Computed values

| Formula | Space group | Case | Theory | Remark | Result | measured |
|---|---|---|---|---|---|---|
| CaIn | Pm-3m | - | r2SCAN meta-GGA | - | K0 37 GPa | - |
| TiNi4Au | F-43m | - | OFR2 | - | ΔHf -0.33 eV atom⁻¹ | - |
| Mg6GeO8 | Fm-3m | - | r2SCAN meta-GGA | - | slope of ω(P) for the highest-energy phonon 2.4 cm-1/GPa; γi of the highest-frequency mode 0.57; minimum phonon Gruneisen parameter with a low-frequency cutoff of 50 cm-1 0.57; bulk modulus (K) 151 GPa | - |
| YCuSe2 | C2/m | selenium vacancy defect, 4i, frac. coords. 0.38 0 0.71, growth conditions minimizing the defect's E_form | r²SCAN with HSE06 band edges | further charges may be stable | defect formation energy at the valence band maximum (q = +2) 1.66 eV; defect formation energy at the valence band maximum (q = +1) 2.56 eV; defect formation energy at the valence band maximum (q = 0) 3.24 eV | - |
| LiSeS7 | Cm | - | rVV10 | - | calculated electronic band gap 0.00 eV | - |
| MnCoB3 | Cmcm | (001) surface, ending in MnCoB3 over MnCoB3 | r2SCAN meta-GGA | - | vertical relaxation of surface manganese (negative towards the centre of the slab) -0.05 Å; vertical relaxation of surface cobalt (negative towards the centre of the slab) -0.15 Å | - |
| ZnAl2 | I4/mmm | - | r2SCAN meta-GGA | - | lightness (L*) 93; CIELAB a* -3; b* (CIELAB color) -3; chroma in the CIE L*a*b* colour space 4 | - |
| Cu2ZnGaSi2P3S3 | P31 | - | r²SCAN+rVV10 | - | calculated direct band gap 1.43 eV | - |
| Ti5NbN6 | C2/m | - | r2SCAN meta-GGA | - | lightness (L*) 91; CIELAB a* -4; b* (CIELAB color) 30; chroma in the CIE L*a*b* colour space 30 | - |
| BiFeO4 | I41md | T = 300 K | r²SCAN+U | - | κL ∥ a (within one 100 nm grain) 6.5 W/m·K; κL along b in a single 100 nm grain 6.5 W/m·K; intragrain lattice thermal conductivity along c for a grain size of 100 nm 7.1 W/m·K | - |
| GeSi2C3 | Cm | (001) in-plane biaxial strain of -1% | PET-OMat-S (machine-learned potential) | - | E(ε) − E(0) 2.861 meV per atom; half-trace of the in-plane stress tensor (compression negative) -4.194 GPa | - |
| Sr2CN2Cl2 | P-3m1 | - | r2SCAN meta-GGA | - | ΔHf -1.75 eV atom⁻¹ | - |
| RuPt3Ni2 | P3m1 | same cell size and shape as RuCo3Ni2 | HSE06 hybrid DFT | - | net magnetization 0.46 μ_B/atom | - |
| β-Sn | I41/amd | (100) in-plane biaxial strain of -0.8% | OFR2 | - | calculated electronic band gap 0.00 eV | unstrained Sn (I41/amd): band gap 0 eV (a metal, no gap) |
| VW | P4/nmm | (001) facet, 12.2 Å thick layer | GGA-PBEsol | - | γ_surf 4.16 J/m² | - |
| HfTi3Ga4Sb4 | I4mm | - | GGA-PBEsol | - | frequency of the lowest Γ-point optical mode (negative values denote imaginary frequencies) 66.07 cm-1 | - |